Simulation summary

formula, space group, system, functional, remark, result, expt.
In2Ga3P2As3, R3m, -, DFT (PBEsol), -, Hill shear modulus 36.67 GPa; modulus of elasticity (Hill average) 93.01 GPa; C11 120.3 GPa; C12 41.50 GPa; C13 35.46 GPa; C33 136.2 GPa, -
RhSi (rhodium silicide), "P21/c, no. 14", -, DFT-LDA, -, volume per atom 13 Å³/atom, volume 13.04 Å³/atom (diffraction)
beta-MoB, "Cmcm, no. 63", -, r2SCAN meta-GGA, -, Tc (μ* = 0.10) 6.5 K; Tc (μ* = 0.16) 2.6 K, -
SrAgBi intermetallic, "F-43m, no. 216", -, r2SCAN meta-GGA, -, polycrystalline longitudinal elastic wave velocity vl 3.077 km s⁻¹; vt (polycrystal) 1.641 km s⁻¹; Debye temperature derived from elastic moduli 174.6 K, -
LiCrN2, I-42d, "j: 0.2, double counting: following, bands: r2scan, kelvin: 600", "r²SCAN+DMFT at 600 K with J = 0.2 eV, paramagnetic", -, "energy gap from paramagnetic DMFT 0.0 eV; DMFT mass renormalization 1.26; Sommerfeld coefficient γ per formula unit from DMFT 8.2 mJ/(mol K²); max. long-lived local moment mz (DMFT, PM phase) 0.26 μ_B; largest DMFT instantaneous on-site magnetic moment (z component) 1.66 μ_B", -
Y6Al2SiS14, "P3, no. 143", -, r2SCAN meta-GGA, signs depend on the cell's orientation, "piezoelectric polarisation per unit strain, e11 -0.03 C m⁻²; piezoelectric polarisation per unit strain, e14 -0.01 C m⁻²; piezoelectric polarisation per unit strain, e15 -0.16 C m⁻²; piezoelectric polarisation per unit strain, e22 -0.04 C m⁻²; piezoelectric polarisation per unit strain, e31 -0.37 C m⁻²; piezoelectric polarisation per unit strain, e33 1.65 C m⁻²", -
o-HfO2, "Pca21, no. 29", Zr–La defect pair (Zr(Hf)–La(Hf)), HSE06 hybrid DFT, the host may rearrange around La_Hf–Zr_Hf(+1), (1+/0) CTL above the VBM 0.57 eV; (1+/0) CTL below the CBM 5.52 eV, -
UCr2 intermetallic, "Fd-3m, no. 227", -, DFT (PBEsol), -, density of states within about 0.2 eV of the Fermi energy 1.619 states/eV per atom, -